Calculated properties

Calculations on hexagonal V₄AuC₂S in P6̄m2 with SevenNet-0 (machine-learned potential) yield an elastic constant C44 of 69.05 GPa, a Poisson's ratio (Voigt–Reuss–Hill average) of 0.360, an isotropic aggregate V_P of 5.880 km s⁻¹, a polycrystalline shear wave velocity of 2.748 km s⁻¹ and an elastic-constant Debye temperature T_D of 402.2 K.
With HSE06+D3, we obtain for rhombohedral hafnium disulfide in R3̄m an atomic volume of 21.7 Å^3/atom.
With r2SCAN+U, we obtain for monoclinic Hg₃Ni₃PdO₈ in C2/m an atomic volume of 12.8 Å^3/atom.
With r2SCAN+U, we obtain for Ba4SrFeSb2O12 in Fmm2 a mass density of 6.33 g/cm^3 and an energy relative to competing phases of 32 meV atom⁻¹.
Calculations on triclinic ZnIn₂Te₃S in P1 with r2SCAN+rVV10 yield a shear modulus of elasticity of 17.8 GPa, an elastic modulus of 45.2 GPa, a Poisson's ratio of 0.27, a mass density of 5.43 g/cm^3, a bulk modulus of 32.2 GPa and a Ranganathan–Ostoja-Starzewski anisotropy index of 1.3.
Calculations on rutile SnO2 in P42/mnm (+1.2% uniaxial strain along [100]) with rigid-ion Morse (force field) yield an atomic volume of 12.0 Å^3/atom. Experiment gives unstrained SnO2 (P42/mnm) a volume of 11.92 Å³/atom (diffraction).
Calculations on AgAu2SiTe4 in I-42m with r2SCAN+rVV10 yield a distance between the nearest silicon and tellurium atoms of 2.55 Å, a distance between the nearest gold and tellurium atoms of 2.70 Å and a distance between the nearest silver and tellurium atoms of 2.76 Å.
Calculations on Hf6TaSn in Pm-3 with r2SCAN yield an EFG V_zz (Hf) of -27.9 ×10²¹ V/m², a η of the EFG at Hf of 0.61, a magnitude of the Hf quadrupole coupling constant of 2273 MHz, a highest-frequency Hf NQR line of 468 MHz, an EFG V_zz (Ta) of 0.00 ×10²¹ V/m² and an EFG V_zz (Sn) of 0.00 ×10²¹ V/m².